Calculated properties

trigonal Pt9Al2Sn in P-3m1, #164 by r2SCAN → wavenumber of the lowest-lying optical phonon at the Brillouin zone centre (negative if imaginary) 39.30 cm⁻¹
BaCaGa4O8 in Imm2, at 5 GPa by PBEsol → wavenumber of the lowest-lying optical phonon at the Brillouin zone centre (negative if imaginary) 92.82 cm⁻¹, average electronic part of the relative permittivity 3.662, static refractive index n(0) averaged over directions 1.913
ZrAgGa2 in P4/mmm, +1.5% biaxial strain in the (001) plane by PET-OMAD-S (machine-learned potential) → wavenumber of the lowest-lying optical phonon at the Brillouin zone centre (negative if imaginary) 90.97 cm⁻¹
tetragonal KMgBi in P4/nmm, #129, 8 GPa by PBEsol → wavenumber of the lowest-lying optical phonon at the Brillouin zone centre (negative if imaginary) 59.44 cm⁻¹
rhombohedral CaB2SiO6 in R-3, #148, (11-20) in-plane biaxial strain of -1% by r2SCAN → wavenumber of the lowest-lying optical phonon at the Brillouin zone centre (negative if imaginary) 200.2 cm⁻¹, average electronic part of the relative permittivity 2.979, static refractive index n(0) averaged over directions 1.726
rhombohedral KLiTlBi in R3m, #160 by r2SCAN → wavenumber of the lowest-lying optical phonon at the Brillouin zone centre (negative if imaginary) 68.46 cm⁻¹
trigonal BaSrCu2Si2 in P-3m1, #164 by MACE-MPA-0 (machine-learned potential) → wavenumber of the lowest-lying optical phonon at the Brillouin zone centre (negative if imaginary) 70.17 cm⁻¹
triclinic RbCdSbBr3Cl3 in P1, #1, +0.8% [100] uniaxial strain by r2SCAN → wavenumber of the lowest-lying optical phonon at the Brillouin zone centre (negative if imaginary) 24.61 cm⁻¹, average electronic part of the relative permittivity 3.237, static refractive index n(0) averaged over directions 1.799
Al2GaN3 in R3 by PBEsol → wavenumber of the lowest-lying optical phonon at the Brillouin zone centre (negative if imaginary) 178.5 cm⁻¹, average electronic part of the relative permittivity 4.961, static refractive index n(0) averaged over directions 2.227, birefringence (n_e − n_o) 0.043; vs experiment: Al2GaN3 (alloy, P63mc): refractive index = 2.174 (film, in the basal plane, prism coupling at 632.8 nm)
rhombohedral Hg2Zn3S4Se in R3m, #160 by PET-OMAD-S (machine-learned potential) → wavenumber of the lowest-lying optical phonon at the Brillouin zone centre (negative if imaginary) 20.97 cm⁻¹, average lattice thermal conductivity at 300 K 1.307 W m-1 K-1, κ_L (⊥ c, 300 K) 1.739 W m-1 K-1, lattice contribution to the c-axis thermal conductivity at 300 K 0.444 W m-1 K-1, average κ_L at 300 K (isotopically pure) 1.335 W m-1 K-1
Al2GeS in I-42d, -1.5% biaxial strain in the (110) plane by r2SCAN → wavenumber of the lowest-lying optical phonon at the Brillouin zone centre (negative if imaginary) 101.0 cm⁻¹
rhombohedral HgCd4SSe4 in R3m, #160 by HSE12s → wavenumber of the lowest-lying optical phonon at the Brillouin zone centre (negative if imaginary) 22.68 cm⁻¹
cubic Sc6SiGeC2 in Fm-3m, #225, +1.6% (001) biaxial strain, out-of-plane dimension fixed by SevenNet-0 (machine-learned potential) → wavenumber of the lowest-lying optical phonon at the Brillouin zone centre (negative if imaginary) -107.3 cm⁻¹
hexagonal Ti3Co2Ag3 in P-62m, #189 by r2SCAN → wavenumber of the lowest-lying optical phonon at the Brillouin zone centre (negative if imaginary) 77.28 cm⁻¹
rhombohedral Sc2IrNi3 in R-3m, #166 by PBEsol → wavenumber of the lowest-lying optical phonon at the Brillouin zone centre (negative if imaginary) 89.85 cm⁻¹, phonon-induced electrical resistivity parallel to the basal plane at 300 K 34.07 μΩ cm, c-axis electron-phonon resistivity at 300 K 35.39 μΩ cm, EPC constant λ 0.426, conduction-electron mean free path at 300 K 3.616 nm
rhombohedral AuVO3 in R-3, #148 by PET-MAD-S 1.6 (machine-learned potential) → wavenumber of the lowest-lying optical phonon at the Brillouin zone centre (negative if imaginary) 45.59 cm⁻¹